Simulation summary

r2SCAN gives tetragonal KPt5Ge2 in I4/mcm, tetragonal a density ρ of 11.11 g cm⁻³, an energy above the convex hull of competing phases of 540 meV atom⁻¹, a cohesive energy of 4.49 eV per atom and a D(E_F) of 0.46 per eV per atom. PBEsol0 predicts that tetragonal ordered Hg0.8Cd0.2S in I-4m2, tetragonal has a theoretical E_gap of 1.10 eV. r2SCAN gives tetragonal CuO in P42/mmc, tetragonal a net spin moment of 0.00 μB per atom. r2SCAN predicts that tetragonal YAu2Al4Si in P4/nmm, tetragonal has a Bader partial charge averaged over Y sites of 1.75 e, a Bader partial charge averaged over Au sites of -3.46 e, a Bader partial charge averaged over Al sites of 1.81 e and a Bader partial charge averaged over Si sites of -2.08 e. r2SCAN+rVV10 predicts that rhombohedral CdZnTeS in R3m, rhombohedral has a shear elastic modulus of 20 GPa and an elastic modulus (E) of 54 GPa. r2SCAN gives a (13-3)-oriented surface of monoclinic Mg2HgSe3 in Cc, monoclinic a surface formation energy of 0.42 J m-2. r2SCAN+rVV10 predicts that CsCrP2SeS6 in C2 has a Bader partial charge averaged over Cs sites of 0.85 e, a Bader partial charge averaged over Cr sites of 1.42 e, a Bader partial charge averaged over P sites of 1.44 e, a Bader partial charge averaged over Se sites of -0.27 e and a Bader partial charge averaged over S sites of -0.81 e. r2SCAN predicts that monoclinic RuPS in P21/c, monoclinic (calculated at 300 K) has a lattice thermal conductivity along the a axis of 38 W/(m K), a lattice thermal conductivity along [010] of 36 W/(m K) and a lattice thermal conductivity along the c axis of 41 W/(m K). PBEsol predicts that BaCu2O2 in I41/amd (+3% biaxial strain in the (110) plane) has a volume per atom of 16.4 A^3/atom. Measurements on unstrained BaCu2O2 (I41/amd) find a volume of 16.48 Å³/atom (diffraction). r2SCAN gives orthorhombic ordered Ba0.5Sr0.5Mg5 in Pmmm, orthorhombic a formation enthalpy of -0.06 eV per atom. r2SCAN predicts that a (101)-oriented surface of tetragonal Pt5ZnAs in P4/mmm, tetragonal (terminated by Pt over Pt and ZnAs) has a workfunction of 5.02 eV. r2SCAN with HSE06 band edges gives Ca on Ag's site in CaAgScS3 in P21/m (in the growth that favours it most) a ΔH_f (E_F = E_VBM + E_g/2) of 2.20 eV.